Calculated properties

Within r2SCAN, Co3Ga (Fm-3m) is found to have a second-order elastic constant C12 of 153.4 GPa, a second-order elastic constant C44 of 128.3 GPa, a maximum site-projected spin moment of 2.064 μ_B, a Voigt-Reuss-Hill Poisson ratio ν_VRH of 0.308, a longitudinal wave velocity of the polycrystalline aggregate of 5.614 km s⁻¹ and an aggregate shear-wave velocity VS of 2.956 km s⁻¹.

fcc cobalt metal was studied in PBEsol, where its second-order elastic constant C12 equals 202.5 GPa, its second-order elastic constant C44 equals 171.3 GPa, its maximum site-projected spin moment equals 1.690 μ_B, its Voigt-Reuss-Hill Poisson ratio ν_VRH equals 0.292, its longitudinal wave velocity of the polycrystalline aggregate equals 6.598 km s⁻¹ and its aggregate shear-wave velocity VS equals 3.574 km s⁻¹. In the lab, Co (Fm-3m) shows a C12 of 160 GPa (298 K), a C44 of 92 GPa (298 K) and a Poisson's ratio of 0.337 (β (fcc), 298 K). In the lab, Co (P63/mmc) shows a transverse speed of sound of 3000 m/s. In the lab, Co (cubic close-packed (fcc), nanocrystalline, Fm-3m) shows an ordered moment of 1.8 μB (film, 21.6 nm, for Co, 300 K, SQUID magnetometry). In the lab, Co (hcp, P63/mmc) shows a longitudinal speed of sound of 5798 m/s (polycrystal).